DFT results

With r²SCAN+rVV10, we obtain for amorphous HfO<sub>2</sub>-Sc<sub>2</sub>O<sub>3</sub> (molar ratio 67.5:32.5) (remark: a learned potential made the glass) a ρ of 7.020 g/cm3, an E of 146.575 GPa, an average cation coordination number of 6.159, a mean bond distance of 2.110 Å and an energy of formation of -3.775 eV/atom.
With PBEsol, we obtain for the (11-20) surface of GaZnAg in P3m1 (4.4 Å film) an electronic DOS in a window of about ±0.2 eV centered on the Fermi energy of 0.343 states/eV per atom.
With HSE06, we obtain for Zr<sub>3</sub>AsN<sub>3</sub> in C2/m a theoretical direct gap E<sub>g</sub>^dir of 1.19 eV.
With PBEsol on HSE06 bands + spin-orbit coupling, we obtain for CuAu-ordered AlGaN<sub>2</sub> (+2.25% shear strain between [100] and [001]) a one-third of the trace of the electron mobility tensor at room temperature of 1092 cm²/Vs and a directionally averaged hole mobility at room temperature of 64.03 cm²/Vs. When Al0.5Ga0.5N (alloy, P63mc) is measured, the electron mobility is 33.6 cm²/(V s) (film, doped, 1.4e+18 carriers per cm³, 295 K, Hall mobility, van der Pauw Hall effect). When Al0.5Ga0.5N (alloy, wurtzite, P63mc) is measured, the hole mobility is 2.7 cm²/(V s) (film, 2.2e+17 carriers per cm³, p-type, Mg-doped, on AlN/sapphire template).